Simulation summary

When a Ba2MgSeO6(210) slab (space group Fm-3m) (outermost layer a half-occupied layer of Ba2O2, subsurface O) is calculated with DFT-r2SCAN, the outer atoms move out from slab middle (Ba) is -0.11 Å and the outer atoms move out from slab middle (O) is 0.05 Å.
When the Al3Sc (111)–Zr-terminated Zr2SnC (0001) interface is calculated with r2SCAN+rVV10, the work of separation is 3.31 J/m², the work of adhesion (at most twice the metal's surface energy) is 3.00 J/m², the contact angle is 0 degrees and the spacing is 2.51 Å.
When Na2HgSnSe4 (space group I-42m) is calculated with DFT-PBEsol (remark: without LO-TO splitting), the highest zone-center phonon is 237 cm-1.
We ran DFT-r2SCAN on α-tantalum hemicarbide (space group P-3m1) and found that its magnetic moment is 0.0 μB/atom.
When PdU2S4 (space group Fdd2) is calculated with DFT-r2SCAN, the volume is 22 Å³/atom. In the lab, PdU2S4 (Fdd2) shows a volume of 21.10 Å³/atom (diffraction).
When BaZnGa3 (space group I-4m2) is calculated with DFT-r2SCAN, the states at the Fermi level is 0.33 per eV per atom.
When K2CaCuBr5 (space group Cmc21) is calculated with r2SCAN+rVV10, the hole mass (along a) is 1.2 m_e and the hole mass (along c) is 3.2 m_e.
When a S monovacancy (V(S)) in bismuth oxysulfide (space group I4/mmm) is calculated with r2SCAN with HSE06 band edges (remark: further charges may be stable; By its imaginary polar vibration the perfect crystal would distort at 0 K, and these numbers are for the undistorted form), the transition level above valence band (+2/+1) is 1.55 eV, the transition level below conduction band (+2/+1) is 0.00 eV, the transition level above valence band (+1/0) is 1.55 eV and the transition level below conduction band (+1/0) is 0.00 eV.
We ran r2SCAN with HSE06's shift on a-B27N27H24Si22 (ρ = 2.616 g/cm³) (remark: a learned potential made the glass; this method failed a lab check: refractive index) and found that its refractive index at 633 nm is 2.490.
We ran r2SCAN+rVV10 on Sr3Au4As2 (space group C2/m) and found that its formation energy is -0.9 eV/atom.
We ran PET-MAD-S 1.6 (machine-learned potential) on Zn4Pb2Se4TeS (space group Cm) and found that its shear modulus (Hill average) is 11.86 GPa, its Young's modulus (Hill average) is 31.50 GPa, its Poisson's ratio (Hill average) is 0.328, its longitudinal speed of sound in a polycrystal is 2.853 km/s, its transverse speed of sound in a polycrystal is 1.444 km/s and its elastic Debye temperature is 158.7 K.
We ran DFT-r2SCAN on LaMg2H7 (space group P41212) and found that its vibrational free energy (50 K) is 135 meV/atom, its vibrational free energy (100 K) is 134 meV/atom, its vibrational free energy (200 K) is 129 meV/atom, its vibrational free energy (298 K) is 120 meV/atom, its vibrational free energy (600 K) is 70 meV/atom and its vibrational free energy (1000 K) is -41 meV/atom.
When RbCrCl3 (space group P-1) is calculated with r2SCAN+U+rVV10, the calculated band gap is 1.6 eV.
When AlHI (space group P-1) is calculated with r2SCAN+rVV10, the electron mass within layers is 0.53 m_e, the electron density of states mass is 0.76 m_e, the effective density of conduction states at 300 K is 1.7e+19 per cm³, the distance to the next conduction band is 0.35 eV, the hole mass is 0.79 m_e and the hole mass within layers is 0.72 m_e.
We ran r2SCAN+rVV10 on Al5Sb3Po3 (space group Pmm2) and found that its electron effective mass is 0.19 m_e.
We ran v2-sregTM on neutral H in an interstitial position (H(i)) in MgZr2Al (space group I4/mmm) (32 atoms per supercell) and found that its density of states within about 0.4 eV of the Fermi level is 0.821 states/eV per atom.
We ran HSE06 + SOC on holes in Mg2HgTe3 (space group Cc) and found that its highest power factor over relaxation time (300 K) is 7.2 ×10¹⁰ W/(m K² s), its highest power factor over relaxation time (600 K) is 20 ×10¹⁰ W/(m K² s) and its highest power factor over relaxation time (900 K) is 32 ×10¹⁰ W/(m K² s).
When cesium tin iodide (space group Pnma) is calculated with r2SCAN+rVV10, the formation energy is -1.1 eV/atom.
When Hf2ZrAl (space group P4/mmm) is calculated with rev-vdW-DF2, the lowest optical phonon at the zone centre (negative if imaginary) is 123.0 cm⁻¹.
We ran DFT-r2SCAN on Ga3AlO6 (space group R-3) and found that its shear modulus is 115 GPa and its Young's modulus is 296 GPa.
When Ti5C4O (space group R-3m) is calculated with DFT-r2SCAN, the phonon energy below which half of the resistivity at 77 K lies is 24 meV.
We ran r2SCAN+rVV10 on CsTcHBr6 (space group P-1) and found that its distance to the next valence band of its spin is 0.05 eV.
When CaPtGe2 (space group Cmcm) is calculated with DFT-r2SCAN, the elastic constant (C44) is 47.4 GPa, the elastic constant (C55) is 46.1 GPa and the elastic constant (C66) is 14.0 GPa.
When Ba2Pd4PtSn3 (space group P-4m2) is calculated with DFT-r2SCAN, the mean Bader basin volume (Ba) is 25.5 Å³, the mean Bader basin volume (Pd) is 22.7 Å³, the mean Bader basin volume (Pt) is 24.8 Å³ and the mean Bader basin volume (Sn) is 23.1 Å³.
We ran DFT-r2SCAN on RbRhS2 (space group P-3m1) and found that its electron effective mass is 0.46 m_e.
When SrPd5In7 (space group Imm2) is calculated with DFT-r2SCAN, the colour CIELAB (L*) is 81, the colour CIELAB (a*) is 1, the colour CIELAB (b*) is 6 and the colour CIELAB (C*) is 6.
When LuBiO3 (space group Pnma) is calculated with DFT-r2SCAN, the highest mode slope is 6.2 cm-1/GPa, the highest mode Gruneisen parameter is 1.47, the least Gruneisen parameter of modes from 50 cm-1 is -0.34 and the bulk modulus is 136 GPa.
We ran r2SCAN+rVV10 on Tc2Br3F3 (space group P2/c) and found that its mean Bader basin volume (Tc) is 13.4 Å³, its mean Bader basin volume (Br) is 34.2 Å³ and its mean Bader basin volume (F) is 13.4 Å³.
We ran DFT-r2SCAN on EuCuIn4 (space group Cmcm) and found that its volume is 23 Å³/atom. When it is measured, the volume is 23.38 Å³/atom (diffraction).
When Ba6AsP2O (space group P21/c) is calculated with r2SCAN+rVV10, the volume is 34 Å³/atom.
We ran DFT-r2SCAN on U3Ni4Si4 (space group Immm) and found that its mean Bader basin volume (U) is 20.3 Å³, its mean Bader basin volume (Ni) is 14.5 Å³ and its mean Bader basin volume (Si) is 15.9 Å³.
We ran DFT-PBEsol on cadmium oxide (space group Fm-3m) and found that its density is 8.27 g/cm³, its energy above competing phases is -288 meV/atom and its states at Fermi level is 0.05 per eV per atom. In experiments on it, the density is 8.15 g/cm³ (293 K, crystalline).